| crystal | symmetry | system | functional | remark | result | measured |
|---|---|---|---|---|---|---|
| orthorhombic Br3Cl4Pb2Rb3 | Imm2, orthorhombic | - | r2SCAN+rVV10 | - | calculated direct band gap 2.74 eV; calculated band gap with SOC 1.83 eV | - |
| tetragonal La3Mg4Y | P4/mmm, tetragonal | - | r2SCAN | - | compression modulus 36 GPa | - |
| triclinic C12H12Cl4AuN2 | P-1, triclinic | at 2 GPa | r2SCAN+D3(BJ) | - | cell volume per atom 11 A^3/atom | - |
| rhombohedral Ba2O16Zr7 | R-3, rhombohedral | (11-23) facet, top layer 2 O, then 3 O, from the bulk band edges | HSE06 | - | surface electron affinity χ 1.8 eV | - |
| Ag2Cu2O3 | I41/amd | at 300 K | r2SCAN | - | phonon frequency below which 50% of the heat is carried 80 cm^-1; phonon frequency below which 90% of the heat is carried 271 cm^-1 | - |
| beta-dilithium sulfate | - | p-type conduction | HSE06 + SOC | The holes are so heavy that they may hop rather than move in bands, which the calculation assumes | maximum power factor divided by relaxation time at 300 K 8.1 ×10¹⁰ W/(m K² s); maximum power factor divided by relaxation time at 600 K 8.6 ×10¹⁰ W/(m K² s); maximum power factor divided by relaxation time at 900 K 8.0 ×10¹⁰ W/(m K² s) | - |
| monoclinic Ta2Te3 | C2/m, monoclinic | - | r2SCAN+rVV10 | - | compression modulus 43 GPa | - |
| beta-GeSe2 | P21/c | As on Ge's site, site 4e at 0.16 0.5 0.3, in the growth that favours it most | r2SCAN+rVV10 with HSE06 band edges | - | formation energy ΔE_f with the Fermi level at the center of the bandgap 0.81 eV | - |
| monoclinic AgScSrTe3 | P2_1/m, monoclinic | - | r2SCAN+rVV10 shifted to the HSE06 gap | - | calculated excess of the optical onset over the energy gap 0.41 eV; absorption threshold for vertical transitions at α = 10 μm⁻¹ 2.27 eV; absorption coefficient at 589 nm from direct transitions 5.0 per μm; η_max of an ideal 0.5 μm thick solar cell (direct transitions only) 20.3 % | - |
| monoclinic Cd3SeTe2 | Cc, monoclinic | (010) facet, top layer Cd2TeSe, then Cd, from the bulk band edges | r2SCAN+rVV10 | - | VBM depth below vacuum 5.6 eV | - |
| Ce2O2S | P-3m1 | - | LDA+U | - | net magnetization 0.4 μ_B/atom | - |
| orthorhombic AtHfN | Pmmn, orthorhombic | - | rVV10 | - | cell volume per atom 25 A^3/atom | - |
| trigonal AsF6InV | P3, trigonal | on the lattice of VInSbF6 | TASK | - | net magnetization 0.3 μ_B/atom | - |
| orthorhombic Au3Ca2Sr | Cmmm, orthorhombic | - | r2SCAN | - | spectral extent of optical hyperbolicity 0.00 eV; ⟨ε_2^inter⟩ (800–2500 nm) 7.9 | - |
| tetragonal Al2GeS | I-42d, tetragonal | - | SG4 | - | cell volume per atom 22 A^3/atom | - |
| trigonal As4Ca3Pd2Rh2 | P-3m1, trigonal | - | r2SCAN | - | compression modulus 83 GPa | - |
| monoclinic CuNa2O4Rh | P2/m, monoclinic | - | r2SCAN | - | net magnetization 0.2 μ_B/atom | - |
| cubic Mg2PtRh | Fm-3m, cubic | - | r2SCAN | - | average Bader charge of Mg 1.61 e; average Bader charge of Rh -1.27 e; average Bader charge of Pt -1.95 e | - |
| rhombohedral Se2Te | R-3m, rhombohedral | negative charge carriers (e⁻) | HSE06 + SOC | - | maximum PF/τ at 300 K with a Seebeck coefficient of at least 100 μV/K in magnitude 1.2 ×10¹⁰ W/(m K² s); maximum PF/τ at 600 K with a Seebeck coefficient of at least 100 μV/K in magnitude 3.6 ×10¹⁰ W/(m K² s) | - |
| tetragonal O4PtSn | I4_1md, tetragonal | at 300 K | r2SCAN | - | phononic part of the thermal conductivity for heat flow along the crystallographic a axis 17 W/(m K); b-axis lattice thermal conductivity 17 W/(m K) | - |
| cubic Ni3S4V | P-43m, cubic | - | r2SCAN | - | compression modulus 53 GPa | - |
| monoclinic Ga2Sc8Zn | C2/m, monoclinic | - | r2SCAN | - | Sc 3d PDOS per atom integrated over occupied states 1.9; DOS-weighted average of E − E_F over occupied Sc 3d states -1.19 eV; Zn 3d PDOS per atom integrated over occupied states 9.9; DOS-weighted average of E − E_F over occupied Zn 3d states -7.33 eV; Ga 4s PDOS per atom integrated over occupied states 1.3; DOS-weighted average of E − E_F over occupied Ga 4s states -6.64 eV | - |
| orthorhombic Ge3MgMn4 | Cmcm, orthorhombic | - | r2SCAN | - | crystallographic density D_x 6.36 g/cm^3; energy above the convex hull of competing phases 58 meV atom⁻¹; energy of cohesion 3.45 eV/atom; electronic density of states at the Fermi level N(E_F) 0.41 per eV per atom | - |
| monoclinic Cl4HgKRb | P2_1/m, monoclinic | - | HSE06 | - | calculated E_g 4.1 eV | - |
| Cs2PtBrCl5 | I4mm | - | r2SCAN+rVV10 | - | cell volume per atom 30 A^3/atom | - |
| costibite cobalt sulfoantimonide | - | - | r2SCAN | - | calculated E_g 0.0 eV | CoSbS (Pbca): band gap 0.69 eV (polycrystal, Arrhenius slope of the intrinsic resistivity above 700 K) |
| monoclinic Ga4Pd2Zr3 | C2/m, monoclinic | - | r2SCAN | - | resistivity × MFP, worst axis 30.9 ×10⁻¹⁶ Ω m² | - |
| rhombohedral silver metaniobate | R3c, rhombohedral | - | r2SCAN | - | electric field gradient V_zz at O -1.13 ×10²¹ V/m²; η_Q(O) 0.51; modulus of the oxygen nuclear quadrupole coupling e²Qq/h 0.697 MHz; O NQR frequency ν_NQR (highest line) 0.200 MHz | - |
| hexagonal Ba3C3IrN3 | P6_3/m, hexagonal | at 300 K | r2SCAN | - | phonon thermal conductivity 2.0 W/(m K); isotopically pure κ_ph 2.0 W/(m K); lattice thermal diffusivity 1.3 mm²/s; isochoric heat capacity Cv 1.47 MJ/(m³ K) | - |
| trigonal Cl6InPaRb | P-31c, trigonal | - | r2SCAN+rVV10 shifted to the HSE06 gap | - | RI at 589 nm (polarization ⊥ c) 1.76; refractive index along the c axis at 589 nm 1.72 | - |
| orthorhombic yttrium sulfofluoride | Pnma, orthorhombic | at 300 K | r2SCAN | - | phonon thermal conductivity 4.4 W/(m K); isotopically pure κ_ph 4.4 W/(m K); κ_L at 100 nm grain size 3.2 W/(m K); lattice thermal diffusivity 2.4 mm²/s; isochoric heat capacity Cv 1.81 MJ/(m³ K); heat-capacity-weighted anharmonic linewidth-to-frequency ratio in percent 3.2 | - |
| monoclinic AsP2Sb | Cm, monoclinic | - | r2SCAN+rVV10 | - | compression modulus 30 GPa | - |